DFT results

crystal, symmetry, system, expt., method, remark, result
intermetallic HfFePd6, P4/mmm, -, -, r²SCAN, -, nearest-neighbour bond length d(Fe–Pd) 2.74 Å; NN Pd–Pd separation 2.74 Å; nearest-neighbour bond length d(Hf–Pd) 2.78 Å
SrRh6SiP3, P-6m2, -, -, r²SCAN, -, "resistivity × MFP, worst axis 20.7 ×10⁻¹⁶ Ω m²"
weberite-type Ho3TaO7, -, -, -, HSE, 4f levels left out, "calculated smallest direct band-gap energy Eg,dir 5.35 eV; calculated Eg^SOC 5.02 eV; calculated minimum vertical band gap in the presence of SOC 5.25 eV"
strontium sulfide SrS3, P-421m, -, -, "the study of doping limits (r2SCAN, against HSE06's band edges)", -, depth of the n-type pinning level below the bottom of the conduction band 1.086 eV; E_pin(p-type) − E_VBM -0.03 eV
niobium chromium ruthenium boride Nb5CrRu10B4, P4/m, -, -, r²SCAN, -, magnetic moment 0.00 Bohr magnetons per atom
Mo2BC, Cmcm, -, -, HSE, -, lattice parameter a 3.078 Å; b-axis length 17.312 Å; c-axis lattice parameter 3.043 Å
Ca3MgPt3, Cmcm, -, -, r²SCAN, -, "plasma frequency ωp 3.59 eV; vF,rms 5.61 ×10⁵ m/s; figure of merit ρ0λ 22.3 ×10⁻¹⁶ Ω m²; lowest free-carrier plasma energy 3.36 eV; maximum Drude plasma frequency 3.78 eV; ρ0λ along the best axis 19.7 ×10⁻¹⁶ Ω m²"
intermetallic NdCu2Al, Pnma, element: Li, -, r²SCAN, 4f levels left out, average binding energy of interstitial Li 0.10 eV; average Li intercalation voltage 0.10 V; volume increase of the Li-filled structure relative to the unfilled host 9.3 %; number of Li atoms inserted per formula unit 0.5; decomposition energy after filling with lithium (negative if stable) 49 meV atom⁻¹
double perovskite LiLa2IrO6(011) slab, -, 2 Li termination above O, -, r²SCAN, -, workfunction 2.90 eV
LiSCN, Pnma, "(100) surface, ending in S over C, from the bulk band edges", -, r²SCAN, -, surface ionization potential 6.07 eV
Fr2Mg3F8, C2/m, -, -, r2SCAN shifted to the HSE06 gap with spin–orbit coupling, -, direct-transition absorption onset at α = 1 × 10⁴ cm⁻¹ 7.28 eV; calculated optical absorption onset relative to Eg 0.13 eV; direct-transition absorption onset at α = 10 × 10⁴ cm⁻¹ 8.81 eV; direct absorption coefficient at 589 nm 0.00 per μm; ideal PCE at 0.5 μm absorber thickness (direct transitions only) 0.0 %
Ba4As2Te, Cc, -, -, r2SCAN+rVV10, -, shear modulus G 20 GPa; elastic modulus (E) 50 GPa
manganese indium chloride MnInCl6, C2, -, -, r2SCAN+U+rVV10, -, on-site magnetic moment m_Mn 3.78 μ_B
Hg4SeTe3, P3m1, -, -, SevenNet-l3i5+D3(BJ) (machine-learned potential), -, C44 7.93 GPa; highest Gamma-point phonon wavenumber of the calculated cell 155.9 cm⁻¹; Poisson's ratio (Voigt–Reuss–Hill average) 0.404; longitudinal acoustic velocity (polycrystalline average) 2.531 km s⁻¹; aggregate shear-wave velocity VS 1.014 km s⁻¹; θD from the mean sound velocity 105.7 K
KBiMgBr6, P312, -, -, HSE, -, "calculated smallest direct band-gap energy Eg,dir 4.31 eV; calculated Eg^SOC 3.10 eV; calculated minimum vertical band gap in the presence of SOC 3.10 eV"
rubidium mercury palladium chloride Rb2Hg2PdCl8, C2/m, positive charge carriers (holes), -, HSE06 with spin–orbit coupling, -, 300 K Seebeck coefficient when doped to 1e+18 carriers per cubic centimeter 681 μV/K; 300 K Seebeck coefficient when doped to 1e+19 carriers per cubic centimeter 483 μV/K; 300 K Seebeck coefficient when doped to 1e+20 carriers per cubic centimeter 284 μV/K; 300 K Seebeck coefficient when doped to 1e+21 carriers per cubic centimeter 84 μV/K
Y2Zr2O7, C2/m, -, -, r²SCAN, -, calculated E_gap 4.96 eV
NbTeSe, R3m, -, -, r2SCAN+rVV10, -, magnetic moment 0.28 Bohr magnetons per atom
orthorhombic BaSi2, -, "under biaxial strain of +1.6% in the (010) plane, other dimensions fixed", "BaSi2 (orthorhombic, Pnma): highest zone-centre phonon 486 cm⁻¹ (film, Raman microscopy)", r²SCAN, without LO-TO splitting, maximum zone-center phonon frequency (no LO-TO splitting) 500 cm⁻¹
AgP2HS6, C2/c, -, -, r²SCAN, -, atomic volume 21.1 Å³ per atom
intermetallic Mo5Al, C2/m, -, -, r²SCAN, -, "resistivity × MFP, worst axis 16.6 ×10⁻¹⁶ Ω m²"
Mg5S3SeTe, Imm2, -, -, PET-MAD-S 1.6 (machine-learned potential), -, lowest optical phonon frequency at Γ (imaginary shown as negative) 55.09 cm⁻¹
Cs3Cr2Cl9, P63/mmc, "(10-10) surface, ending in half a plane of Cs over Cl, from the bulk band edges", -, HSE, -, surface ionization potential 7.19 eV
platinum telluride PtTe8, C2/m, -, -, r2SCAN+rVV10, -, atomic volume 31.1 Å³ per atom
amorphous Se34Te29Ge27Sb10, -, -, -, r²SCAN, a learned potential made the glass, DC dielectric constant 19.145
intermetallic PdAu6, R-3m, -, -, r²SCAN, -, DOS at the Fermi level (SOC included) 0.30 per eV per atom
strontianite (SrCO3), -, for T = 300 K, "thermal conductivity 1.34 W/(m K) (polycrystal, 99% dense, 304 K, steady state)", r²SCAN, -, phonon thermal conductivity (κph) 3.5 W/(m K); isotopically pure κph 3.5 W/(m K); lattice thermal conductivity at a grain size of 100 nm 2.8 W/(m K); lattice thermal diffusivity αL 1.7 mm²/s; volumetric specific heat at constant volume 2.09 MJ/(m³ K)
antifluorite Na2S, -, -, "a = 6.53 Å (fluorite, X-ray diffraction)", r2SCAN+D3, -, lattice parameter a 6.452 Å
La2PtGa7, P-4m2, -, -, r²SCAN, -, imaginary dielectric function ε2 (interband only) at 0.5 eV 75; imaginary dielectric function ε2 (interband only) at 0.75 eV 52; imaginary dielectric function ε2 (interband only) at 1 eV 46; imaginary dielectric function ε2 (interband only) at 1.25 eV 38; imaginary dielectric function ε2 (interband only) at 1.5 eV 33; imaginary dielectric function ε2 (interband only) at 2 eV 29
Ba2SiP2, P21/c, -, -, r2SCAN+rVV10 and r2SCAN, -, electron Fröhlich coupling constant 0.806; conduction-band polaron binding energy 21 meV; conduction-band polaron mass 0.51 m₀; Frohlich coupling strength for holes 0.971; E_bind of the hole polaron 25 meV; polaron-renormalised hole mass 0.78 m₀
intermetallic YPt2Sn, Cmcm, -, -, r²SCAN, -, CIELAB lightness L* 74; a* (CIELAB colour) 1; b* 0.00; CIELAB chroma 1
MgZn2-type KAg2, -, -, -, r²SCAN, -, zz component of the K electric-field-gradient tensor in its principal axis system -0.74 ×10²¹ V/m²; (Vxx − Vyy)/Vzz at the K site 0.00; absolute value of the nuclear quadrupole coupling constant of potassium 1.08 MHz; highest zero-field quadrupole resonance frequency of the K nuclei 0.542 MHz